| Crystal | Symmetry | System | Method | Remark | Result | experiment |
|---|---|---|---|---|---|---|
| As2 Ba1 Ge1 | I-42d | T/K = 300 | r2SCAN+rVV10 | - | frequency below which heat is carried (50%) 36 cm-1; frequency below which heat is carried (90%) 123 cm-1 | - |
| I3 Ni1 Rb1 | P6_3/mmc | - | HSE06 | - | sizes of the largest moments within atomic spheres (Ni) 1.55 μB | - |
| Cu3 Sb4 Tb3 | I-43d | terbium-site vacancy (V_{Tb}) | r2SCAN with HSE06 band edges | 4f levels left out | transition level above valence band (0/-1) 0.01 eV; transition level below conduction band (0/-1) 0.56 eV; transition level above valence band (-1/-2) 0.05 eV; transition level below conduction band (-1/-2) 0.52 eV; transition level above valence band (-2/-3) 0.12 eV; transition level below conduction band (-2/-3) 0.46 eV | - |
| In1 K1 P1 Sb3 | Pnma | temperature: 300, bands: hse06, carriers: electrons, doping: 19 | AMSET without the carriers' screening of phonons (r2SCAN's bands fitted to HSE06's, with spin-orbit coupling) | - | Seebeck coefficient with 10¹⁹ electrons per cm³ at 300 K by AMSET -305 μV/K | - |
| Pt2 Se3 | R-3m | - | r2SCAN+rVV10 | - | rms displacement at 298 K (Pt, c) 0.095 Å; rms displacement at 298 K (Pt, perpendicular to c) 0.071 Å; rms displacement at 298 K (Se, c) 0.098 Å; rms displacement at 298 K (Se, perpendicular to c) 0.080 Å | - |
| GdNiO3 | R-3c | - | r2SCAN+U | - | magnetisation 1.74 T; spin polarisation at Fermi level 100 % | GdNiO3 (Pnma): saturation moment per atom = 1.5 μB (powder, in a saturating field, 2 K, magnetization to 14 T) |
| GaF3·3H2O | R3m | - | HSE06 | - | calculated least direct gap 7.96 eV; calculated band gap with spin-orbit coupling 7.75 eV | - |
| YSc2Ga2N5 | I4/mmm | - | r²SCAN | - | hole mass (harmonic mean over directions) 0.331 m_e | - |
| Cu4 P3 Sr1 | P4/mmm | - | r²SCAN | - | bulk modulus 105 GPa | - |
| B2 Mg3 O2 | R-3m | spin-orbit: if heavy | r²SCAN | - | logarithmic mean energy of the phonons that couple in r2SCAN, with any correction for spin-orbit coupling 60.7 meV; London penetration depth without defects in r2SCAN, with any correction for spin-orbit coupling 95 nm; coherence length without defects in r2SCAN, with any correction for spin-orbit coupling 47 nm; spread of the superconducting gap over the Fermi surface in r2SCAN, with any correction for spin-orbit coupling 175 %; product of λ and the phonons' mean square energy in r2SCAN, with any correction for spin-orbit coupling 2807 meV² | - |
| monoclinic lanthanum orthotantalate | - | cobalt substituting for tantalum (Co_{Ta}) | r2SCAN with HSE06 band edges | - | emission width at 300 K (hole capture at charge -3) 0.61 eV | - |
| F-43m AgI (100)/Pa-3 MgSe2 (100) junction | - | - | r2SCAN+rVV10 | - | work of separation 0.598 J/m²; shortest distance across 2.61 Å; interface dipole 0.156 eV | - |